Compound	Symmetry	Theory	r2SCAN+SOC band gap [eV]	experiment
Aurivillius-phase Bi2NbO5F	Pca2_1	r²SCAN+SOC	2.50	-
FrLu3F10	P3m1	r²SCAN+SOC	6.18	-
Ba4N2BrCl	R-3m	r²SCAN+SOC	1.23	-
fergusonite lanthanum niobate	C2/c	r²SCAN+SOC	4.32	band gap = 4.35 eV (monoclinic fergusonite, powder, UV-vis diffuse reflectance)
RbNaHfS3	C2/c	r²SCAN+SOC	2.52	-
KLiThSe3	Cmcm	r²SCAN+SOC	2.72	-
CsPbYI6	P312	r²SCAN+SOC	2.71	-
InAl2N3	Cc	r²SCAN+SOC	2.48	-
NaAcTiO4	P4/nmm	r²SCAN+SOC	2.89	-
CsRb2Ca2F7	I4/mmm	r²SCAN+SOC	7.01	-
MgF2 (magnesium fluoride)	Pbcn	r²SCAN+SOC	8.27	MgF2 (P42/mnm): band gap = 12.0 eV
BaZnAs2O7	P2_1/c	r²SCAN+SOC	3.81	-
CoPS (cobalt phosphosulfide)	Pbca	r²SCAN+SOC	1.21	CoPS (pyrite-type derivative, tetragonal): band gap = 0.4 eV (298 K)
K3LaBi2O6	P-3m1	r²SCAN+SOC	3.47	-
Cs3Tl3PbCl8	R-3m	r²SCAN+SOC	3.58	-
SrCa3N2Br2	Pm	r²SCAN+SOC	2.58	-
GaSnTaO6	P-31c	r²SCAN+SOC	3.48	-
Tl3Ca2TaS6	C2/m	r²SCAN+SOC	0.74	-
C4H4BrCsN2O3	P21/c	r²SCAN+SOC	3.42	-
K2AlHF4	P4/mmm	r²SCAN+SOC	6.61	-
Ti3Sb2(PO4)6	R3	r²SCAN+SOC	2.76	-
AuScSnSe3	Pnma	r²SCAN+SOC	0.06	-
RbThTe2Cl	P2_1/m	r²SCAN+SOC	1.92	-
C14H17F2NO4	P-1	r²SCAN+SOC	4.18	-